CsF·2H<sub>2</sub>O (space group Pmc2<sub>1</sub>, #26) was studied in r2SCAN+rVV10, where its cell volume per atom equals 13.5 Å³/atom.

Within r²SCAN, Sc<sub>9</sub>Al<sub>3</sub>O<sub>2</sub> (space group P-3m1, #164) is found to have a cell volume per atom of 18.3 Å³/atom.

Within HSE06, YFeSi (space group Pnma, #62) is found to have a cell volume per atom of 16.3 Å³/atom.

Within LAK, VW<sub>2</sub> (space group P-3m1, #164) is found to have a cell volume per atom of 15.6 Å³/atom.

SrClI (space group P4/nmm) was studied in SCAN+rVV10, where its cell volume per atom equals 31.4 Å³/atom.

Within SOGGA, Y3Zr (space group Pm-3m) is found to have a cell volume per atom of 27.8 Å³/atom.

Within PBEsol, NbSi<sub>4</sub>C<sub>5</sub> (space group I-4, #82) is found to have a cell volume per atom of 11.1 Å³/atom.

Within r²SCAN, AgSbTe (space group C2/m, #12) is found to have a cell volume per atom of 29.6 Å³/atom.

Sr2AuGe (space group P4/mmm) was studied in r²SCAN, where its cell volume per atom equals 27.9 Å³/atom.

Within r2SCAN+D3(BJ), VSnS<sub>2</sub>Te<sub>2</sub> (space group P3m1, #156) is found to have a cell volume per atom of 24.7 Å³/atom.

Within r²SCAN, CoNi<sub>2</sub>Ga<sub>3</sub> (space group P-3m1, #164) is found to have a cell volume per atom of 12.0 Å³/atom.

Within r²SCAN, MnIrO<sub>4</sub> (space group Cmmm, #65) is found to have a cell volume per atom of 10.1 Å³/atom.

Ti<sub>2</sub>Co<sub>3</sub>NiAl<sub>10</sub> (space group Amm2, #38) (uniaxial strain ∥ [010]: -0.8%) was studied in r²SCAN, where its cell volume per atom equals 13.5 Å³/atom.

Within r2SCAN+rVV10, Co3Sn3As4 (space group Fm-3m) is found to have a cell volume per atom of 18.6 Å³/atom.

Within r2SCAN+rVV10, Zr<sub>4</sub>Se<sub>7</sub>S (space group Cm, #8) is found to have a cell volume per atom of 25.7 Å³/atom.

Hf<sub>2</sub>CoSi<sub>2</sub> (space group P4/mbm, #127) was studied in r²SCAN, where its cell volume per atom equals 15.4 Å³/atom.

Within HSE06, In<sub>2</sub>Al<sub>3</sub>As<sub>4</sub>P (space group I-4m2, #119) is found to have a cell volume per atom of 24.4 Å³/atom.

In the lab, MgS (Fm-3m) shows a volume of 17.61 Å³/atom (diffraction). Within PET-OMAD-S (machine-learned potential), NiAs-type MgS (space group P6<sub>3</sub>/mmc, #194) is found to have a cell volume per atom of 17.5 Å³/atom.

In<sub>4</sub>N<sub>2</sub>AsSb (space group Pmm2, #25) was studied in vdW-DF, where its cell volume per atom equals 25.0 Å³/atom.

Within PBEsol, Mg<sub>4</sub>Te<sub>2</sub>SSe (space group Pmm2, #25) is found to have a cell volume per atom of 28.5 Å³/atom.

Li<sub>3</sub>Mn(HPO<sub>4</sub>)(PO<sub>4</sub>) (space group P2<sub>1</sub>, #4) was studied in r2SCAN+U, where its cell volume per atom equals 10.1 Å³/atom.

TaMoIr<sub>2</sub> (space group I4/mmm, #139) was studied in r²SCAN, where its cell volume per atom equals 15.3 Å³/atom.

Within PBEsol, NbMoCN (space group R3m, #160) is found to have a cell volume per atom of 10.6 Å³/atom.

Within r²SCAN, D023 Pd<sub>3</sub>In is found to have a cell volume per atom of 16.0 Å³/atom.

Y2Rh2Zn15 (space group R-3m) was studied in r²SCAN, where its cell volume per atom equals 15.4 Å³/atom.

Within r2SCAN+rVV10, CrTeSe<sub>4</sub> (space group P2/m, #10) is found to have a cell volume per atom of 23.9 Å³/atom.

Within sX-LDA, PH<sub>3</sub> (space group Ama2, #40) is found to have a cell volume per atom of 12.2 Å³/atom.

Within r²SCAN, Sc<sub>4</sub>TeS<sub>2</sub> (space group Cmcm, #63) is found to have a cell volume per atom of 20.4 Å³/atom.

V<sub>2</sub>Pb (space group I4/mmm, #139) was studied in r2SCAN-L, where its cell volume per atom equals 16.8 Å³/atom.

Within r²SCAN, Ti4GaGe7 (space group I-4m2) is found to have a cell volume per atom of 15.9 Å³/atom.

Within SevenNet-0 (machine-learned potential), V<sub>6</sub>AlSn (space group Pm-3, #200) is found to have a cell volume per atom of 14.6 Å³/atom.

Within r²SCAN, TaPt<sub>2</sub>Cu<sub>2</sub> (space group C2/m, #12) is found to have a cell volume per atom of 14.2 Å³/atom.